First-principles data

- CdAgSb [F-43m]: r2SCAN+rVV10 states at the Fermi level per eV per atom of its element (Ag 4d) 0.076, states at the Fermi level per eV per atom of its element (Cd 4d) 0.005, states at the Fermi level per eV per atom of its element (Sb 5s) 0.022, states at the Fermi level per eV per atom of its element (Sb 5p) 0.51
- HgNi [Pm-3m], -1.5% biaxial strain in the (001) plane: HISS volume 14.9 Å³/atom; vs measured: unstrained HgNi (P4/mmm): volume 13.99 Å³/atom (diffraction)